Calculated properties

Measurements on unstrained TaPd3 (I4/mmm) find a volume of 15.01 Å³/atom (diffraction). When D022 TaPd3 (space group I4/mmm) (+3% biaxial strain in the (001) plane) is calculated with TM, the volume is 15 Å³ per atom. We ran DFT-r2SCAN on FeBeSi (space group I4mm, No. 107) and found that its volume is 10 Å³ per atom. We ran DFT-r2SCAN on Ca4Nb2O9 (space group P21/c) and found that its electron Frohlich coupling is 3.47, its electron polaron binding is 253 meV and its mean longitudinal polar phonon is 69 meV. We ran r2SCAN + spin-orbit coupling on Ni2W(CN)8 (space group I4/mcm) (remark: The undoped crystal's own electrons and holes change the coefficient by 10 μV/K or more up to 10¹⁸ per cm³ at 900 K, and the second set's often at heavier doping and lower temperature too. Those values hang on the gap, and on giving electrons and holes the same relaxation time. r2SCAN usually makes a gap too narrow) and found that its undoped Seebeck coefficient (600 K) is 373 μV/K and its undoped Seebeck coefficient (900 K) is 270 μV/K. Experiment gives GeSe (Pnma) a thermal conductivity of 2.2 W/(m K) (polycrystal, 300 K) and a thermal conductivity of 1.8 W/(m K) (polycrystal, 300 K). When orthorhombic germanium selenide is calculated with r2SCAN+rVV10, the lattice thermal conductivity along a at 300 K by the Boltzmann equation in r2SCAN is 1.41 W/(m K), the lattice thermal conductivity along b at 300 K by the Boltzmann equation in r2SCAN is 8.98 W/(m K), the lattice thermal conductivity along c at 300 K by the Boltzmann equation in r2SCAN is 3.69 W/(m K), the free path beyond which half of the heat is carried at 300 K by the Boltzmann equation in r2SCAN is 24.0 nm, the mean lattice thermal conductivity with one isotope of each element at 300 K by the Boltzmann equation in r2SCAN is 4.93 W/(m K) and the share of the heat-carrying phonons' scattering that is by four-phonon collisions at 300 K by the Boltzmann equation in r2SCAN is 12.0 %. We ran DFT-PBEsol on In2SeCl4 (space group I4/mmm, No. 139) and found that its energy of formation is -0.6 eV per atom. We ran DFT-PBEsol on Hg2Ga2O5 (space group R3m) and found that its lowest optical phonon at the zone centre (negative if imaginary) is 23.02 cm⁻¹. When Y4RuRh (space group C2/c, No. 15) is calculated with DFT-r2SCAN, the mean interband ε2 from 800 to 2500 nm is 34. We ran DFT-r2SCAN on HfZrSbP (space group P63mc, No. 186) and found that its plasma frequency is 2.55 eV, its rms Fermi velocity is 4.67 ×10⁵ m/s, its resistivity times mean free path is 39.1 ×10⁻¹⁶ Ω m², its lowest plasma frequency is 2.35 eV, its highest plasma frequency is 2.64 eV and its resistivity times mean free path along best axis is 35.9 ×10⁻¹⁶ Ω m². When ScAg3As2O8 (space group C2/m, No. 12) is calculated with DFT-PBEsol, the volume is 13 Å³ per atom. We ran r2SCAN+U, at 300 K with vibrations on Mg2NiTa2O8 (space group C2/c, No. 15) and found that its volume at 300 K with vibrations by r2SCAN+U is 11.08 Å³ per atom. When VWIr6 (space group P4/mmm, No. 123) is calculated with DFT-r2SCAN, the field gradient Vzz (V) is -0.16 ×10²¹ V/m², the field gradient's asymmetry (V) is 0.00, the quadrupole coupling size (V) is 0.203 MHz, the highest NQR line (V) is 0.044 MHz, the field gradient Vzz (W) is 0.72 ×10²¹ V/m² and the field gradient's asymmetry (W) is 0.00.